We ran DFT (r2SCAN) on CaRuO4 [P-1] (at 600 K) and found that its a-axis lattice thermal conductivity of a single 100 nm grain is 1.8 W m-1 K-1, its κ_L ∥ b (within one 100 nm grain) is 1.5 W m-1 K-1 and its κ_L along c in a single 100 nm grain is 1.9 W m-1 K-1.
We ran DFT (r2SCAN) on Ca3Ga3Al2 [Cmcm] and found that its Ga 4s orbital occupancy per atom is 1.3, its mean energy of the filled gallium 4s states measured from the Fermi level is -6.35 eV, its Ga 4p orbital occupancy per atom is 2.8, its mean energy of the filled gallium 4p states measured from the Fermi level is -2.22 eV, its Al 3p orbital occupancy per atom is 2.4 and its mean energy of the filled aluminum 3p states measured from the Fermi level is -2.95 eV.
When the cubic CaS(100)/tetragonal CdSiAs2(110) interface is calculated with r2SCAN+rVV10 with HSE06 band edges, the E_v(CaS) - E_v(CdSiAs2) is -1.76 eV and the E_c(CaS) - E_c(CdSiAs2) is 0.186 eV.
We ran r2SCAN+U+rVV10 on kusachiite (copper bismuthate) and found that its largest local moment is 0.65 μ_B, its J_s is 0.00 T and its energy of the lowest non-ferromagnetic order relative to the ferromagnetic state is -8 meV per magnetic atom. In experiments on Bi2CuO4 (P4/ncc), the ordered moment is 0.93 μB (for Cu, 1.5 K, neutron powder diffraction).
We ran r2SCAN+rVV10 on tetragonal TiAl3(112) on top of rhombohedral CaCO3(10-14) (remark: this method failed a lab check: work of separation) and found that its separation work is 0.67 J/m2.
When electrons in SrBiVO5 [P-1] is calculated with HSE06 with spin–orbit coupling, the maximum S²σ/τ at room temperature is 11 ×10¹⁰ W/(m K² s), the maximum S²σ/τ at 600 K is 17 ×10¹⁰ W/(m K² s) and the maximum S²σ/τ at 900 K is 18 ×10¹⁰ W/(m K² s).
We ran DFT (r2SCAN) on Ca6Au5Sb [Immm] and found that its Bader partial charge averaged over Ca sites is 1.39 e, its Bader partial charge averaged over Au sites is -1.36 e and its Bader partial charge averaged over Sb sites is -1.58 e.
We ran DFT (r2SCAN) on Ba5Al [C2/m] and found that its ρλ figure of merit along the worst transport axis is 64.9 ×10⁻¹⁶ Ω m² and its current spin polarization is 7 %.
We ran HSE06 with spin–orbit coupling on valence-band holes in RhAsP [P21/c] and found that its absolute Seebeck coefficient S(T = 300 K) at doping level N = 1e+18 cm⁻³ is 482 μV/K, its absolute Seebeck coefficient S(T = 300 K) at doping level N = 1e+19 cm⁻³ is 287 μV/K, its absolute Seebeck coefficient S(T = 300 K) at doping level N = 1e+20 cm⁻³ is 109 μV/K and its absolute Seebeck coefficient S(T = 300 K) at doping level N = 1e+21 cm⁻³ is 42 μV/K.
When CB electrons in Mg2ZrO4 [C2/m] is calculated with r2SCAN with spin–orbit coupling, the absolute Seebeck coefficient S(T = 300 K) at doping level N = 1e+18 cm⁻³ is -502 μV/K, the absolute Seebeck coefficient S(T = 300 K) at doping level N = 1e+19 cm⁻³ is -307 μV/K, the absolute Seebeck coefficient S(T = 300 K) at doping level N = 1e+20 cm⁻³ is -137 μV/K and the absolute Seebeck coefficient S(T = 300 K) at doping level N = 1e+21 cm⁻³ is -58 μV/K.
We ran MACE-MPA-0 (machine-learned potential) on gamma′-trinickel aluminide [Pm-3m] and found that its cell volume per atom is 11.3 A^3/atom.
We ran DFT (r2SCAN) on Y8AgGe5 [I-4] and found that its average QTAIM atomic volume of Y is 17.3 Å3, its average QTAIM atomic volume of Ag is 34.5 Å3 and its average QTAIM atomic volume of Ge is 35.1 Å3.
When the neutral aluminum vacancy (next to 6 Al, 4 Ir and 4 Pt) in Ir2PtNiAl4 [P4mm] (32-atom supercell, elemental reference states) is calculated with GAM, the defect formation enthalpy ΔH_f is 2.45 eV.
When cadmium(II) sulfide [R3m] (at 300 kelvin) is calculated with r2SCAN+rVV10, the lattice thermal conductivity κ_L is 9.7 W m-1 K-1, the lattice thermal conductivity κ_pure of isotopically pure material is 10 W m-1 K-1, the phonon thermal conductivity κ_ph in grains of size 100 nm is 4.8 W m-1 K-1, the lattice thermal diffusivity α_L is 6.3 mm²/s, the ρc_v is 1.53 MJ/(m³ K) and the heat-capacity-weighted anharmonic phonon linewidth as a percentage of frequency is 0.89. Measurements on CdS (P63mc) find a thermal conductivity of 20 W/(m K) (300 K, approximate).
We ran r2SCAN with hybrid band edges on amorphous Zn0.9Hf0.1O0.67N0.29 on GaN (remark: a learned potential made the glass) and found that its E_v(GaN) - E_v(Zn0.9Hf0.1O0.67N0.29) is -0.043 eV.
When BaHfS3 [Cmmm] is calculated with DFT (r2SCAN), the hole eff. mass (directional harmonic avg.) is 0.675 m₀.
We ran r2SCAN+rVV10 on F-43m InSb(110) on Pbam Bi2Al4O9(010) and found that its separation work is 0.22 J/m2, its minimum distance across the interface d_min is 2.27 Å and its interface dipole is 0.54 eV.
We ran r2SCAN with spin–orbit coupling on CB electrons in sodium hexafluoroscandate [P21/c] (remark: The electrons are so heavy that they may hop rather than move in bands, which the calculation assumes) and found that its absolute Seebeck coefficient S(T = 300 K) at doping level N = 1e+18 cm⁻³ is -889 μV/K, its absolute Seebeck coefficient S(T = 300 K) at doping level N = 1e+19 cm⁻³ is -691 μV/K, its absolute Seebeck coefficient S(T = 300 K) at doping level N = 1e+20 cm⁻³ is -493 μV/K and its absolute Seebeck coefficient S(T = 300 K) at doping level N = 1e+21 cm⁻³ is -296 μV/K.
When zinc on the gallium site in gallium(III) iodate [P63] is calculated with r2SCAN with HSE06 band edges (remark: further charges may be stable), the PL FWHM (300 K, electron capture, initial charge 0) is 0.61 eV.
When a substitutional zirconium dopant (16-fold site) in tantalum metal [P63/mmc] (1-in-36 replacement) is calculated with BEEF-vdW (remark: doubtful: it includes the strain energy of another functional's geometry), the energy of substitution is 0.03 eV.
When Gd3Mg3CuAl2 [P-62m] is calculated with DFT (r2SCAN), the V_zz at the Al nucleus is -1.86 ×10²¹ V/m², the Al quadrupolar asymmetry parameter η_Q is 0.12, the magnitude of C_Q(Al) is 6.60 MHz and the highest Al NQR frequency is 1.97 MHz.
When CeInTe2 [R-3m] is calculated with hybrid DFT (HSE06), the theoretical electronic band gap is 0.61 eV.
We ran r2SCAN with HSE06 band edges on the lanthanum vacancy in lanthanum aluminum oxide [Cmcm] (Wyckoff 4a (0, 0, 0), at the chemical potential limit that most favors the defect) and found that its formation energy in the +3 charge state with the Fermi level at the valence band maximum is 5.34 eV, its formation energy in the +2 charge state with the Fermi level at the valence band maximum is 5.72 eV, its formation energy in the -1 charge state with the Fermi level at the valence band maximum is 8.85 eV, its formation energy in the -2 charge state with the Fermi level at the valence band maximum is 9.67 eV and its formation energy in the -3 charge state with the Fermi level at the valence band maximum is 12.07 eV.
When CB electrons in HgP2 [R3m] is calculated with HSE06 with spin–orbit coupling, the absolute Seebeck coefficient S(T = 900 K) at doping level N = 1e+18 cm⁻³ is -258 μV/K, the absolute Seebeck coefficient S(T = 900 K) at doping level N = 1e+19 cm⁻³ is -374 μV/K and the absolute Seebeck coefficient S(T = 900 K) at doping level N = 1e+21 cm⁻³ is -91 μV/K.